Calculations on Sn8Pb [I4/mmm] with r²SCAN (remark: doubtful) yield a density of states within about 0.2 eV of the Fermi energy of 0.476 states/eV per atom. Calculations on cubic CdTe (bands: hse06, direction: fastest, kelvin: 300, field: 20, length: 50, screening: 0.06) with ensemble Monte Carlo (on r2SCAN's valleys corrected by HSE06, with an input set by hand) (remark: with an input chosen by hand) yield an electron v_avg from x = 0 to 50 nm under an applied field of 20 kV/cm of 1.17 10⁷ cm/s and an electron mobility parallel to the electric field (Monte Carlo) of 860 cm2/V·s. Calculations on BaSr3Sb2O [I4mm] with r2SCAN + SOC (remark: The undoped crystal's own electrons and holes change the coefficient by 10 μV/K or more up to 10¹⁸ per cm³ at 900 K, and the second set's often at heavier doping and lower temperature too. Those values hang on the gap, and on giving electrons and holes the same relaxation time. r2SCAN usually makes a gap too narrow. HSE06 gives these bands a gap of 1.13 eV) yield a Seebeck coefficient S of the undoped material at 600 K of -154 μV K⁻¹ and a Seebeck coefficient S of the undoped material at 900 K of -147 μV K⁻¹. With r²SCAN, we obtain for Fr2TlInF6 [Fm-3m] an energy separation between the two highest valence bands of 1.86 eV. With AM05, we obtain for ZrTaV4 [F-43m] a density of states within about 0.2 eV of the Fermi energy of 1.729 states/eV per atom. With r²SCAN, we obtain for Ni4Rh3Ir2 [C2/m] a size of the spin moment per iridium atom with spin-orbit interaction included of 0.30 μB and a net spin moment with SOC of 5.91 μB per formula unit. Calculations on C12H24CaCl2N6O7 [C2] with r2SCAN+rVV10 yield an effective mass of electrons along the crystallographic b axis of 2.5 mₑ, an effective mass of electrons at an angle of 20° to the crystallographic c axis of 5.7 mₑ and a conduction-band effective mass 20° off the bc-plane normal of 40 mₑ. Calculations on a Si-for-Ga substitution (SiGa) in Cu2Ga2Se3S [C2] with DD-RSH-CAM yield a (+/0) defect level above the top of the valence band of 2.06 eV and a (+/0) defect level below the bottom of the conduction band of 0.01 eV. With r²SCAN, we obtain for ilmenite-type ZnTiO3 [R-3] a wavenumber ν̃ of the most intense IR line of 285 cm^-1, an intensity of the strongest IR band of 1760 km/mol, a sum of IR intensities of 6013 km/mol and a max. polar LO freq. of 765 cm^-1. With r²SCAN, we obtain for Rh6PtZn [C2/m] a σ_abs/V for a small spherical nanoparticle in water at λ = 400–700 nm of 7.9 μm²/μm³ and a σ_abs/V for a small spherical nanoparticle in water at λ = 700–1350 nm of 1.5 μm²/μm³. Calculations on Ba3Sb2O8 [R-3m] with r²SCAN yield a density of 5.70 g/cm^3, a decomposition energy (negative if stable) of 60 meV atom⁻¹ and a crystal binding energy relative to isolated atoms of 4.94 eV atom⁻¹. Calculations on Zr3Ni4Ge4 [Immm] with r²SCAN yield a worst-axis ρ_0λ of 97.1 ×10⁻¹⁶ Ω m². Calculations on ordered Ba0.8Sr0.2Te [R-3m] with r2SCAN+rVV10 yield a volume of 41.9 Å³ per atom. With r²SCAN, we obtain for a self-trapped hole in Li3BO3 [P21/c] a polaron binding energy of 0.97 eV, a trap level above the valence band edge of 2.48 eV and a distortion energy E_dist of 1.51 eV. With r²SCAN, we obtain for orthorhombic ZnSiN2 a volume of 10.2 Å³ per atom. With BLYP, we obtain for ReCl3 [R-3m] (remark: it relaxed far from the starting structure) a volume of 54.8 Å³ per atom. When it is measured, the volume is 26.13 Å³/atom (diffraction).